DFT results

| Crystal | Space group | Case | Theory | Remark | Result | measured |
|---|---|---|---|---|---|---|
| Li2RhAl intermetallic | F-43m, No. 216 | on the lattice of Li2AgAl | LDA | without LO-TO splitting | highest Γ-point phonon frequency 393 1/cm | - |
| yttrium aluminum nitride YAlN2 | P3m1, No. 156 | - | PBEsol | - | C13 113.6 GPa; C33 205.6 GPa; C44 35.02 GPa; VRH Poisson's ratio 0.360; polycrystalline longitudinal elastic wave velocity v_l 6.789 km s⁻¹; transverse sound velocity v_t of the polycrystalline aggregate 3.179 km s⁻¹ | - |
| YS2F | Cmmm, No. 65 | - | r²SCAN+rVV10 | - | net magnetization 0.00 μB/atom | - |
| thallous oxide | R-3m, No. 166 | 2D sheet, 1 layer | rVV10 | - | cleaving energy 0.42 J/m2 | - |
| LaTeBr | P4/nmm, No. 129 | - | a learned potential, quasi-harmonic to first order, on a structure that the potential relaxed and DFT didn't | - | MLIP-predicted CLTE at T = 300 K, averaged over the three axes 13.5 ppm/°C; mean linear thermal expansion coefficient from 300 to 1000 K predicted by a machine-learning potential 13.7 ppm/°C; thermodynamic Grüneisen parameter at 300 K computed with a machine-learned interatomic potential 1.79; MLIP-predicted isochoric thermal pressure coefficient at 300 K 2.42 MPa/K; MLIP-predicted coefficient of thermal expansion α_a at 300 K 13.7 ppm/°C; linear thermal expansion coefficient along the b axis at 300 K from a machine-learned potential 13.7 ppm/°C | - |
| trisodium borate | Pnnm, No. 58 | - | r2SCAN | - | crystallographic density D_x 2.55 g/cc; energy relative to the most stable decomposition products 6 meV atom⁻¹; cohesive energy 4.70 eV/atom | - |
| ScInN2 | Pna21 | - | r2SCAN | - | crystallographic density D_x 5.22 g/cc; energy relative to the most stable decomposition products 150 meV atom⁻¹; cohesive energy 4.99 eV/atom | - |
| rubidium magnesium antimonide RbMgSb | P4/nmm, No. 129 | temperature: 300 | PET-MAD, anharmonic (SCPH), on a structure that the potential relaxed and DFT didn't | - | minimum static SCPH frequency in the supercell at 300 K with a machine-learning interatomic potential 24 1/cm; static ω of the softest cell-doubling phonon (T = 300 K, SCPH, ML potential) 24 1/cm; anharmonicity measure σ^A at 300 K (SCPH, MLIP) 0.23; SCPH phonon free energy at 300 K using a machine learning interatomic potential -50.6 meV atom⁻¹; SCPH stabilisation temperature with a machine-learned force field 0.0 K | - |
| rubidium lead mercury bromide Rb2PbHgBr6 | Fm-3m, No. 225 | - | r²SCAN+rVV10 | - | net magnetization 0.00 μB/atom | - |
| Mg2In2O5 | Cmcm | - | r2SCAN | - | incompressibility 163 GPa | - |
| PdGa2 intermetallic | Fm-3m, No. 225 | - | r2SCAN | - | energy relative to the most stable decomposition products 20 meV atom⁻¹; N(E_F) 0.35 per eV per atom | - |
| zinc blende aluminum arsenide | - | +3% uniaxial strain along [001] | LAK | without LO-TO splitting | highest Γ-point phonon frequency 359 1/cm | unstrained AlAs (zinc blende, F-43m): highest zone-centre phonon = 363 cm⁻¹ (Raman) |
| lithium copper aluminum selenide Li4CuAlSe4 | P-1, No. 2 | - | HSE06 | - | theoretical lowest direct bandgap 3.29 eV | - |
| TiPd2 intermetallic | I4/mmm, No. 139 | - | PBEsol | - | ΔH_f -0.64 eV/atom | - |
| K3SiTe3 | C2/m, No. 12 | - | r²SCAN+rVV10 | - | volume per atom 36.6 Å³/atom | volume = 37.13 Å³/atom (diffraction) |
| rhodium telluride Rh3Te4 | C2/m, No. 12 | - | r2SCAN | - | spectral bandwidth of optical hyperbolicity 0.00 eV; chroma in the L*a*b* color space 5; perceptual lightness L* 76; red–green coordinate a* 2; CIELAB yellow-blue coordinate b* 4; minimum plasma frequency over polarization directions 3.05 eV | - |
| barium yttrium silver telluride BaYAgTe3 | Cmcm, No. 63 | - | r²SCAN+rVV10 | - | volume per atom 32.0 Å³/atom | volume = 31.42 Å³/atom (diffraction) |
| lithium cobalt vanadium oxide Li2CoVO4 | Pc, No. 7 | - | r²SCAN+rVV10 | - | crystallographic density D_x 3.64 g/cc; energy relative to the most stable decomposition products 97 meV atom⁻¹; cohesive energy 5.23 eV/atom | - |
| Zn2Si2O3(BO3)2 | P21, No. 4 | - | r²SCAN+rVV10 | - | crystallographic density D_x 3.08 g/cc; energy relative to the most stable decomposition products 92 meV atom⁻¹; cohesive energy 5.90 eV/atom | - |
| ScMnSi | P-62m | - | r2SCAN | - | G 75 GPa; Young's modulus of elasticity 179 GPa | - |
| tristrontium tungstate | R-3, No. 148 | - | r2SCAN | - | theoretical VBM–CBM gap 3.69 eV | - |
| AlB2-type TaB2 | P6/mmm | - | r2SCAN | - | resistivity ρ at 300 K 11.6 μΩ-cm | resistivity = 14 μΩ cm |
| titanium tantalum sulfide TiTaS4 | P-3m1, No. 164 | - | r2SCAN | - | theoretical VBM–CBM gap 0.00 eV | - |
| Er(OH)2Cl | P21/m, No. 11 | - | vdW-DF-cx | - | crystallographic density D_x 5.77 g/cc; energy relative to the most stable decomposition products -41 meV atom⁻¹ | - |